Crystal; Space group; System; Method; Remark; V/N [Å^3/atom]; expt.
AgIn0.367Al0.633O2; R-3m; random alloy; r²SCAN; -; 12.3; -
TlYTe2; R3m, no. 160; -; DFT-LDA; -; 32.4; -
Y3RuAg; C2/m; -; r²SCAN; -; 24.6; -
LaY2Rh; Pnma, no. 62; -; r²SCAN; -; 28.8; -
IrAlSi; Amm2, no. 38; -; r²SCAN; -; 14.5; -
La16OsO16Se3S8; Cm, no. 8; -; r²SCAN; -; 20.6; -
CsRb5Cl6; C2/m, no. 12; -; r2SCAN+rVV10; -; 36.1; -
PbSn2ZnS4; Cm, no. 8; -; r2SCAN-L; -; 25.5; -
CaIrRuSi2; I-4m2, no. 119; -; PET-OMAD-S (machine-learned potential); -; 16.5; -
Rh2CuSi; P4/mmm, no. 123; -; GGA-PBEsol; -; 12.5; -
CsCdMoF6; Imma; -; r2SCAN+U; -; 18.9; -
Rb2K2Sr3CaAs4; Fmm2, no. 42; -; r2SCAN+D3(BJ); -; 36.9; -
HgCd3S4; R3m; -; Stillinger-Weber (force field); -; 24.9; -
NaMo(SO4)2; P-3, no. 147; -; r2SCAN+U; -; 12.8; -
Mn5Ga2Ge; I-4m2, no. 119; -1% (001) biaxial strain; HSE; not the ground state; 16.4; -
elemental tin (Sn); R-3m, no. 166; -; HSE12s; -; 27.0; Sn (I41/amd): volume = 27.05 Å³/atom (diffraction)